Tm2MoO6 in C2/c, #15 by HSE06 (remark: 4f levels left out) -> calculated electronic band gap 3.5 eV
Cd3In2GaBi3S3 in Cm, #8 by AM05 -> calculated electronic band gap 0.0 eV
LuSe2 in P21/c by vdW-DF-cx -> calculated electronic band gap 0.0 eV
ScGe2BiSe5 in R3m, #160 by HSE06 -> calculated electronic band gap 0.4 eV
C10H12N2O11S2U in P-1, #2 by HSE06 -> calculated electronic band gap 4.1 eV
ordered BeGe0.5Si0.5N2 in Pc, #7 by HSE06 -> calculated electronic band gap 6.1 eV
Zr3PtNiCuAl3 in P-6, #174 by PBEsol+DMFT -> calculated electronic band gap 0.0 eV
orthorhombic CsAgCl2 by GW (G0W0@r2SCAN) -> calculated electronic band gap 4.6 eV; vs measured: band gap 4.17 eV (powder, UV-vis absorption)
VIrGe in F-43m, #216 by HSE06 -> calculated electronic band gap 1.2 eV
CaW2Al4 in I4/mmm, #139 by r2SCAN -> calculated electronic band gap 0.0 eV
Rh5IrS8 in F-43m, #216 by HSE06 -> calculated electronic band gap 0.0 eV
ordered Cd0.5Hg0.5Te0.75S0.25 in P1, #1, [001] axis strained uniaxially by -1% by optB88-vdW -> calculated electronic band gap 0.0 eV
ordered Cd0.2Hg0.2Zn0.6S in Imm2, #44 by HSE06 -> calculated electronic band gap 2.2 eV
Sr2DyRuO6 in C2/m, #12 by HSE06 (remark: 4f levels left out) -> calculated electronic band gap 2.4 eV
Fr2NaGa3F12 in R-3m, #166 by HSE06 -> calculated electronic band gap 7.9 eV
Mg4ZrN4 in P-1, #2 by HSE06 -> calculated electronic band gap 2.4 eV